First-principles data

1. B1 BaSe: MS2 rigidity modulus μ of the isotropic aggregate 22.9 GPa, orientation-averaged Young's modulus 57.5 GPa, polycrystalline Poisson's ratio ν 0.254, elastic tensor component C<sub>11</sub> 89.0 GPa, elastic tensor component C<sub>12</sub> 13.9 GPa, elastic tensor component C<sub>13</sub> 13.9 GPa
2. face-centered cubic Au: r2SCAN+D4 rigidity modulus μ of the isotropic aggregate 20.4 GPa, orientation-averaged Young's modulus 58.9 GPa, polycrystalline Poisson's ratio ν 0.440, elastic tensor component C<sub>11</sub> 178 GPa, elastic tensor component C<sub>12</sub> 154 GPa, elastic tensor component C<sub>13</sub> 154 GPa [experiment: shear modulus 27 GPa, Young's modulus 79 GPa (annealed), Poisson's ratio 0.412 (from Voigt-averaged single-crystal constants), C11 192.5 GPa (fcc, single crystal, 300 K), C12 164.5 GPa (single crystal)]